DFT results

TM run on Rb₂PdF₂I₂ (Pmm2, orthorhombic) finished: ΔHf = -1.66 eV atom⁻¹
r²SCAN+rVV10 run on SrIn₂I₄ (C2/m, monoclinic) finished: lowest q = 0 optical phonon frequency ν_opt (minus sign if imaginary) = 26.47 cm-1
r²SCAN+rVV10 run on CdZnTeSe (I2₁2₁2₁, orthorhombic) finished: c-axis electron effective mass = 0.11 m0, b-axis electron effective mass = 0.11 m0, electron mass parallel to the a-axis = 0.12 m0
r²SCAN run on rock-salt indium monophosphide (Fm-3m, cubic) finished: volume per atom = 20.8 Å3/atom; vs expt.: InP (F-43m): volume 25.27 Å³/atom (diffraction)
HSE06 + spin-orbit coupling run on BaBOF₃ (P2₁/c, monoclinic), n-type conduction finished: maximum S²σ/τ at 300 K for abs(S) ≥ 100 μV/K = 2.9 ×10¹⁰ W/(m K² s)
r²SCAN with HSE06 band edges run on 4H-aluminium nitride, O dopant on a N site, 2b site (1/3, 2/3, 0.06), under the growth conditions most favorable for the defect finished: formation energy at the VBM for charge state +1 = -2.94 eV
r²SCAN run on CrCoNiRh (Pmmm, orthorhombic) finished: ħω_p (intraband, unscreened) = 4.79 eV, minimum Drude plasma frequency over polarization directions = 4.63 eV, LSPR quality factor −ε′/ε″ (λ = 633 nm) = 0.14, opaque-surface solar absorptance α_sol = 32 %, visible light transmission (VLT) through a 10 nm film = 9 %, hyperbolic window width = 0.00 eV
r²SCAN run on TlNbO₄ (P2/c, monoclinic) finished: volume per atom = 12.8 Å3/atom
HSE06 run on Ba₃SrO₄ (Pm-3m, cubic) finished: computed band gap = 3.46 eV
r²SCAN+rVV10 run on 53.8B₂O₃–46.2CaO glass (mol%) (remark: a learned potential made the glass) finished: clamped-ion relative permittivity = 2.60, ε_static = 7.23
r²SCAN+rVV10 shifted to the HSE06 gap run on RbMgPuCl6 (P-31c) finished: refractive index in the long-wavelength limit = 1.60, clamped-ion dielectric permittivity ε(∞) = 2.55, refractive index at a wavelength of 589 nm = 1.61, Δn(λ → ∞) = 0.028, birefringence at a wavelength of 589 nm = 0.031, Abbe number Vd = 55
HSE06+D3 run on SrSb₄O₆Br₂ (I4/mmm, tetragonal), -0.75% (001) biaxial strain finished: computed band gap = 1.26 eV
PBEsol run on Nb₃WPt₈ (Immm, orthorhombic) finished: K0 = 275 GPa
r²SCAN with HSE06 band edges run on Na₈Si₇O₁₈ (R-3m, rhombohedral), O-site vacancy, Wyck. 18h, x/a = 0.08, y/b = 0.92, z/c = 0.09, allowed chemical potentials that minimize the defect's E_f (remark: The perfect crystal gains by a distortion that a defect or a carrier set off in another calculation, so it is probably unstable at 0 K, and these numbers are for the undistorted form) finished: ΔHf (EF = E_VBM + Eg/2) = 1.43 eV
r²SCAN+U+rVV10 run on Na₃Li₃MnI₈ (R-3m, rhombohedral) finished: largest sphere-integrated spin magnetisation = 4.65 Bohr magnetons
r²SCAN run on Sc₆BiAs₂Te₃ (C2/m, monoclinic) finished: Sc 3d PDOS per atom integrated over occupied states = 1.9, centroid of the occupied Sc 3d PDOS (EF = 0) = -2.76 eV, Bi 6s PDOS per atom integrated over occupied states = 1.7, centroid of the occupied Bi 6s PDOS (EF = 0) = -11.46 eV, Bi 6p PDOS per atom integrated over occupied states = 4.0, centroid of the occupied Bi 6p PDOS (EF = 0) = -2.88 eV
r²SCAN run on Ti₆Ni₅Ga (P-1, triclinic) finished: 44 component of the elastic stiffness tensor in Voigt notation = 55.3 GPa, 55 component of the elastic stiffness tensor in Voigt notation = 50.1 GPa, 66 component of the elastic stiffness tensor in Voigt notation = 45.7 GPa, 14 component of the elastic stiffness tensor in Voigt notation = 0.8 GPa, 15 component of the elastic stiffness tensor in Voigt notation = 7.2 GPa, 16 component of the elastic stiffness tensor in Voigt notation = 8.5 GPa
r²SCAN+U and HSE06 run on ScAlV₂O₆ (P1, triclinic) (remark: signs depend on the cell's orientation) finished: piezoelectric stress coefficient e11 = 0.42 C/m², piezoelectric stress coefficient e12 = -0.40 C/m², piezoelectric stress coefficient e13 = -0.11 C/m², piezoelectric stress coefficient e14 = 0.36 C/m², piezoelectric stress coefficient e15 = 0.45 C/m², piezoelectric stress coefficient e16 = -0.35 C/m²
r²SCAN+U run on NiCoGaO₄ (P4₁22, tetragonal) finished: distance to the convex hull = 0.0 meV/atom, mass density = 6.17 g/cm3
r²SCAN+rVV10 run on 52SnO₂–32.4ZnO–11Ga₂O₃–4.6In₂O₃ glass (mol%) (remark: a learned potential made the glass) finished: phonon heat capacity Cv(500 K) in the harmonic approximation = 0.484 kJ/(kg K), phonon heat capacity Cv(600 K) in the harmonic approximation = 0.499 kJ/(kg K)
r²SCAN + spin-orbit coupling run on CuInSiTe₄ (I-4, tetragonal) (remark: The undoped crystal's own electrons and holes change the coefficient by 10 μV/K or more up to 10¹⁸ per cm³ at 900 K, and the second set's often at heavier doping and lower temperature too. Those values hang on the gap, and on giving electrons and holes the same relaxation time. r2SCAN usually makes a gap too narrow. HSE06 gives these bands a gap of 1.51 eV) finished: undoped electrical conductivity over relaxation time along the a axis at 600 K = 0.00018 ×10¹⁸ per Ω m s, undoped electrical conductivity over relaxation time along the a axis at 900 K = 0.012 ×10¹⁸ per Ω m s, intrinsic electrical conductivity in the c direction divided by the relaxation time at 600 K = 0.00012 ×10¹⁸ per Ω m s, intrinsic electrical conductivity in the c direction divided by the relaxation time at 900 K = 0.0081 ×10¹⁸ per Ω m s
r²SCAN run on Pu₅Ir₃ (I4/mcm, tetragonal) finished: Re εr at 633 nm wavelength = -0.23, imaginary part of the dielectric function at 633 nm = 27
r²SCAN+rVV10 run on LiGa₃I₄ (I4/mmm, tetragonal) finished: valence-band hole effective mass within the ab plane = 0.22 m0, mh* (∥ c) = 0.20 m0
r²SCAN+rVV10 run on Ag₃Sn₂ (Pnma, orthorhombic) finished: net magnetization = 0.00 Bohr magnetons per atom
r²SCAN + spin-orbit coupling run on cadmium metagermanate ilmenite (R-3, rhombohedral), n-type conduction finished: S (300 K, doping 1e+18 cm⁻³) = -305 μV K⁻¹, S (300 K, doping 1e+19 cm⁻³) = -129 μV K⁻¹, S (300 K, doping 1e+20 cm⁻³) = -34 μV K⁻¹
PBEsol run on lanthanum sulfofluoride (LaSF) (P-6m2, hexagonal) finished: volume per atom = 19.2 Å3/atom; vs expt.: LaSF (P4/nmm): volume 18.96 Å³/atom (diffraction)
r²SCAN+rVV10 shifted to the HSE06 gap run on Ba₈Sb₅I (I-4, tetragonal) finished: computed absorption edge offset above Eg = 0.04 eV, photon energy hν at the 10 per micron onset of direct absorption = 1.96 eV, optical absorption coefficient for vertical transitions at a wavelength of 589 nm = 26 per μm, η_max of an ideal 0.5 μm thick solar cell (direct transitions only) = 30.4 %
r²SCAN run on Tl5Ir3O14 (R-3m), (20-25) surface finished: surface energy γ = 1.11 J/m^2
r²SCAN run on Ag₂Au₄Ga (C2/m, monoclinic) finished: density of states at the Fermi energy including spin-orbit interaction = 0.27 per eV per atom
r²SCAN run on PdCu2Zn5 (I4/mmm) finished: Pd 4d PDOS per atom integrated over occupied states = 9.6, centroid of the occupied Pd 4d PDOS (EF = 0) = -3.60 eV, Cu 3d PDOS per atom integrated over occupied states = 9.8, centroid of the occupied Cu 3d PDOS (EF = 0) = -3.48 eV, Zn 3d PDOS per atom integrated over occupied states = 10, centroid of the occupied Zn 3d PDOS (EF = 0) = -7.83 eV
r²SCAN run on Ba₆Si₂Bi (Immm, orthorhombic) finished: density of states at the Fermi energy including spin-orbit interaction = 0.27 per eV per atom
r²SCAN run on Sc₈C₂O (C2/m, monoclinic) finished: plasma frequency ωp = 1.41 eV, vF,rms = 1.91 ×10⁵ m/s, ρ0 × λ = 51.4 ×10⁻¹⁶ Ω m², minimum unscreened plasma frequency = 0.58 eV, ħω_p (max) = 2.10 eV, product of resistivity and electron mean free path along the most favourable axis = 24.3 ×10⁻¹⁶ Ω m²